Simulation summary

compound  space group  system  functional  remark  electronic heat capacity coefficient γ [mJ/(mol K²)]  experiment
VMo$_{2}$N$_{3}$  R32  -  PBEsol+DMFT  -  9.390  -
delafossite PdCoO$_{2}$  -  under an applied pressure of 10 GPa  PBEsol+DMFT  -  1.240  PdCoO2 (R-3m) at ambient pressure: Sommerfeld coefficient 1.28 mJ/(mol K²)
Mo$_{3}$VS$_{2}$Se$_{6}$  P3m1  -  PBEsol+DMFT  -  17.75  -
Ta4WMo  P4/mmm  (110) surface, 4.5 Å film  PBEsol+DMFT  -  18.246  -
Ru$_{2}$GeGa  P4/mmm  -  PBEsol+DMFT  -  6.088  -
ScRhIr2  P4/mmm  -  PBEsol+DMFT  -  10.292  -
TaW$_{2}$Co  Fm$\bar{3}$m  -  PBEsol+DMFT  not the ground state  20.700  -
ZrTiW  Imma  -  PBEsol+DMFT  -  9.159  -
Pt₂RhSc  P4/mmm, tetragonal  -  PBEsol+DMFT  -  8.160  -
ZrWCoSi$_{2}$  I$\bar{4}$m2  (100) surface plane, 5.6 Å slab  PBEsol+DMFT  -  15.820  -
CsFe$_{2}$P$_{2}$  I4/mmm  -  PBEsol+DMFT  -  11.235  -
BaLaNi2P2  P-3m1  -  PBEsol+DMFT  -  6.846  -
CuClI  P$\bar{1}$  ordered, space group P$\bar{1}$, 54% unlike pairs  PBEsol+DMFT  -  2.577  -
Cr$_{4}$ZnC$_{2}$P  P$\bar{6}$m2  -  PBEsol+DMFT  -  17.664  -
La$_{2}$Ir$_{3}$NiAs$_{4}$  P$\bar{4}$m2  -  PBEsol+DMFT  -  18.81  -
TiTa$_{3}$  Cmcm  -  PBEsol+DMFT  -  18.344  -